Computed values

MgCd3F8 (Immm)
functional: r2SCAN
direction-averaged optical dielectric constant: 2.315
n_avg (long-wavelength limit, mean over directions): 1.521

monoclinic K2MgGeSe3S (#8)
functional: r2SCAN
direction-averaged optical dielectric constant: 4.499
n_avg (long-wavelength limit, mean over directions): 2.121

monoclinic Cd3PCl3 (#6)
functional: PBEsol
remark: doubtful
direction-averaged optical dielectric constant: 4.398
n_avg (long-wavelength limit, mean over directions): 2.097

argyrodite Li6PO5Br
functional: BLYP
direction-averaged optical dielectric constant: 2.782
n_avg (long-wavelength limit, mean over directions): 1.668
extraordinary minus ordinary refractive index: 0.000

AgScS2 (I-42d)
functional: PBEsol
direction-averaged optical dielectric constant: 6.963
n_avg (long-wavelength limit, mean over directions): 2.639

tetragonal NaBiF4 (#141)
functional: r2SCAN
direction-averaged optical dielectric constant: 2.683
n_avg (long-wavelength limit, mean over directions): 1.638
extraordinary minus ordinary refractive index: 0.073

MgCd4S2Se3 (R3m)
functional: r2SCAN+D4
remark: doubtful
direction-averaged optical dielectric constant: 5.662
n_avg (long-wavelength limit, mean over directions): 2.379

orthorhombic Y2InGaN4 (#38)
functional: r2SCAN+D3(BJ)
direction-averaged optical dielectric constant: 6.577
n_avg (long-wavelength limit, mean over directions): 2.565

monoclinic Cs3RbTe4 (#6)
functional: r2SCAN
direction-averaged optical dielectric constant: 4.831
n_avg (long-wavelength limit, mean over directions): 2.198

cubic Pb2AlNbO6 (#225)
functional: PBEsol
direction-averaged optical dielectric constant: 6.861
n_avg (long-wavelength limit, mean over directions): 2.619
extraordinary minus ordinary refractive index: 0.000

tetragonal CsRbIn2O4 (#82)
functional: PBEsol
direction-averaged optical dielectric constant: 3.837
n_avg (long-wavelength limit, mean over directions): 1.959
extraordinary minus ordinary refractive index: -0.039

tetragonal NaPtPS4 (#140)
functional: r2SCAN
direction-averaged optical dielectric constant: 4.949
n_avg (long-wavelength limit, mean over directions): 2.225

monoclinic Mg2TeS (#6)
functional: PBEsol
direction-averaged optical dielectric constant: 5.077
n_avg (long-wavelength limit, mean over directions): 2.253

monoclinic SrTa2S4O2 (#5)
functional: r2SCAN
direction-averaged optical dielectric constant: 6.239
n_avg (long-wavelength limit, mean over directions): 2.498

tetragonal Mg2GeO4 (#122)
functional: r2SCAN
direction-averaged optical dielectric constant: 2.846
n_avg (long-wavelength limit, mean over directions): 1.687
extraordinary minus ordinary refractive index: -0.011
expt.: Mg2GeO4 (Fd-3m): refractive index = 1.769 (powder, at 589 nm, grain immersion in white light)

calcium ferrite-type SrIn2O4, (001) biaxial strain, ε = +0.8%
functional: r2SCAN+D3(BJ)
direction-averaged optical dielectric constant: 4.204
n_avg (long-wavelength limit, mean over directions): 2.050

trigonal MgCd3S3Se (#156), +2.4% biaxial strain in (0001), no Poisson relaxation
functional: PBEsol
remark: doubtful
direction-averaged optical dielectric constant: 5.984
n_avg (long-wavelength limit, mean over directions): 2.446

R-Nb2O5 (#12), -2% uniaxial deformation along [001]
functional: SG4
direction-averaged optical dielectric constant: 5.401
n_avg (long-wavelength limit, mean over directions): 2.324
expt.: unstrained Nb2O5 (B, C2/c): refractive index = 2.64 (at 632.8 nm)

monoclinic Ba4P2FBr (#10)
functional: PBEsol
remark: doubtful
direction-averaged optical dielectric constant: 6.208
n_avg (long-wavelength limit, mean over directions): 2.492

tetragonal Cs2SeF2Cl4 (#139), +0.75% uniaxial deformation along [110]
functional: SG4
direction-averaged optical dielectric constant: 2.948
n_avg (long-wavelength limit, mean over directions): 1.717

cubic HgZn3S4 (#215)
functional: LDA
remark: doubtful
direction-averaged optical dielectric constant: 7.223
n_avg (long-wavelength limit, mean over directions): 2.688

monoclinic Cs3KAu2P2 (#6)
functional: r2SCAN+D4
remark: doubtful
direction-averaged optical dielectric constant: 6.235
n_avg (long-wavelength limit, mean over directions): 2.497

cubic TaRuBi (#216)
functional: PBEsol
remark: doubtful
direction-averaged optical dielectric constant: 22.14
average lattice thermal conductivity at 300 K: 12.89 W m⁻¹ K⁻¹
isotopically pure lattice thermal conductivity κ_pure at 300 K, averaged over x, y and z: 12.97 W m⁻¹ K⁻¹
n_avg (long-wavelength limit, mean over directions): 4.705

rhombohedral ZnAlSbTe (#160), -1% uniaxial deformation along [1-100]
functional: AK13
direction-averaged optical dielectric constant: 8.130
n_avg (long-wavelength limit, mean over directions): 2.851

trigonal GaAsSiS (#156)
functional: HLE16
direction-averaged optical dielectric constant: 6.649
n_avg (long-wavelength limit, mean over directions): 2.579

monoclinic BaSrScTaO6 (#8)
functional: PBEsol
direction-averaged optical dielectric constant: 4.871
n_avg (long-wavelength limit, mean over directions): 2.207

monoclinic Be2Cd2Se3Te (#6)
functional: PBEsol
remark: doubtful
direction-averaged optical dielectric constant: 7.595
n_avg (long-wavelength limit, mean over directions): 2.756

corundum-type In2O3 (R-3c), +1.5% biaxial strain in the (11-20) plane
functional: PBEsol
remark: doubtful
direction-averaged optical dielectric constant: 5.239
n_avg (long-wavelength limit, mean over directions): 2.289
expt.: unstrained In2O3 (Ia-3): electronic permittivity = 4.5, refractive index = 1.95 (at 1250 nm)

orthorhombic BiAsS3 (#31)
functional: r2SCAN+D3(BJ)-ATM
remark: doubtful
direction-averaged optical dielectric constant: 11.08
n_avg (long-wavelength limit, mean over directions): 3.329

monoclinic Rb2SnCl2I4 (#12)
functional: PBEsol
remark: doubtful
direction-averaged optical dielectric constant: 4.158
n_avg (long-wavelength limit, mean over directions): 2.039

tetragonal CsKNa2Se2 (#99)
functional: PBEsol
direction-averaged optical dielectric constant: 4.127
n_avg (long-wavelength limit, mean over directions): 2.031
extraordinary minus ordinary refractive index: -0.007

AgAl3As2Te2 (P-4m2), +0.8% biaxial strain in the (100) plane
functional: PBEsol
remark: doubtful
direction-averaged optical dielectric constant: 9.623
n_avg (long-wavelength limit, mean over directions): 3.102